Q: What does B3LYP give for xenotime HoPO4?
A: The elastic constant C33 is 376 GPa, the elastic constant C44 is 76.7 GPa and the elastic constant C66 is 21.4 GPa.

Q: What does r2SCAN give for Ca2TeF2 (P-3m1)?
A: The elastic constant C33 is 119.0 GPa, the elastic constant C44 is 36.23 GPa, the Poisson's ratio (Hill average) is 0.270, the longitudinal speed of sound in a polycrystal is 4.798 km/s, the transverse speed of sound in a polycrystal is 2.692 km/s and the elastic Debye temperature is 324.0 K.

Task: estimate the PBEsol result for Au2In2SnSb (R3m).
Answer: elastic constant C33 89.29 GPa, elastic constant C44 11.06 GPa, Drude plasma energy (mean over directions) 5.753 eV, Drude plasma energy (in the basal plane) 5.835 eV, Drude plasma energy (along c) 5.586 eV and resistivity times mean free path, ρλ (mean over directions) 14.46 10⁻¹⁶ Ω m²

Q: What does r2SCAN+rVV10 give for ZnCr2O4 (Fd-3m)?
A: The elastic constant C33 is 282 GPa, the elastic constant C44 is 88.7 GPa and the elastic constant C66 is 88.7 GPa.

Q: What does r2SCAN+D3 give for inyoite (CaB3O3(OH)5·4H2O)?
A: The elastic constant C33 is 55.9 GPa, the elastic constant C44 is 22.2 GPa and the elastic constant C66 is 14.2 GPa.

Q: What does PBEsol give for ScRuAl5 (P4/mmm)?
A: The elastic constant C33 is 184.4 GPa, the elastic constant C44 is 80.92 GPa, the Poisson's ratio (Hill average) is 0.238, the longitudinal speed of sound in a polycrystal is 7.052 km/s, the transverse speed of sound in a polycrystal is 4.134 km/s and the elastic Debye temperature is 532.9 K.

Q: What does rev-vdW-DF2 give for SnS2 (R-3m) (lattice parameters set to SnSe2 values)?
A: The elastic constant C33 is 4.01 GPa, the elastic constant C44 is 5.01 GPa and the Poisson's ratio (Hill average) is 0.135.

Q: What does PBEsol give for La2Ni2SnSiN2 (P4mm)?
A: The elastic constant C33 is 235.5 GPa, the elastic constant C44 is 70.90 GPa, the Poisson's ratio (Hill average) is 0.316, the longitudinal speed of sound in a polycrystal is 5.278 km/s, the transverse speed of sound in a polycrystal is 2.739 km/s and the elastic Debye temperature is 360.2 K.

Q: What does PBEsol give for Mg3IrNi2In3 (P-62m)?
A: The elastic constant C33 is 107.9 GPa, the elastic constant C44 is 43.28 GPa, the Poisson's ratio (Hill average) is 0.311, the longitudinal speed of sound in a polycrystal is 4.311 km/s, the transverse speed of sound in a polycrystal is 2.256 km/s and the elastic Debye temperature is 293.2 K.

Q: What does r2SCAN0 give for NaClO3 (P213)?
A: The elastic constant C33 is 60.5 GPa, the elastic constant C44 is 13.8 GPa and the elastic constant C66 is 13.8 GPa.
In experiments on it, the C44 is 11.7 GPa (at 298 K, by ultrasonic pulse superposition, on a single crystal).

Task: estimate the r2SCAN result for half-Heusler ZrCoSb (F-43m).
Answer: elastic constant C33 293 GPa, elastic constant C44 73.0 GPa and elastic constant C66 73.0 GPa

Q: What does LDA give for I-Cu2WS4?
A: The elastic constant C33 is 30.25 GPa, the elastic constant C44 is 16.42 GPa and the Poisson's ratio (Hill average) is 0.231.

Q: What does PBEsol give for Rb2LiTcO4 (I-4)?
A: The elastic constant C33 is 49.58 GPa, the elastic constant C44 is 19.87 GPa, the Poisson's ratio (Hill average) is 0.281, the longitudinal speed of sound in a polycrystal is 4.035 km/s, the transverse speed of sound in a polycrystal is 2.227 km/s and the elastic Debye temperature is 290.4 K.

Task: estimate the PBEsol result for PtCu3Ag2 (P-3m1).
Answer: elastic constant C33 263.2 GPa, elastic constant C44 47.23 GPa, Poisson's ratio (Hill average) 0.340, longitudinal speed of sound in a polycrystal 4.493 km/s, transverse speed of sound in a polycrystal 2.215 km/s and elastic Debye temperature 308.0 K

Task: estimate the LAK result for triclinic CuWO4 (P-1).
Answer: elastic constant C33 189 GPa, elastic constant C44 76.2 GPa and elastic constant C66 71.3 GPa

Task: estimate the r2SCAN result for bcc Cs.
Answer: elastic constant C33 2.2 GPa, elastic constant C44 1.2 GPa and elastic constant C66 1.2 GPa
In the lab, it shows a C44 of 1.5 GPa (bcc, 298 K).